When BeTa3B5 [R32] is calculated with DFT (r2SCAN), the theoretical density is 11.99 g/cm^3, the cohesive energy is 7.24 eV/atom and the DOS at the Fermi level is 0.20 per eV per atom.

When FeRuNi2 [Fm-3m] is calculated with DFT (LDA) (remark: not the ground state; doubtful), the V/N is 11.1 Å3/atom.

We ran DFT-PBE on zinc-blende ZnSe and found that its V/N is 24.3 Å3/atom. When it is measured, the volume is 22.55 Å³/atom (diffraction).

We ran DFT (r2SCAN) on post-perovskite PtCaO3 and found that its ε_inf is 6.39, its min. optical phonon freq. (Γ point) is 107 cm^-1, its maximum zone-center phonon frequency with LO-TO splitting is 694 cm^-1 and its average frequency ω_avg of the polar lattice vibrations is 275 cm^-1.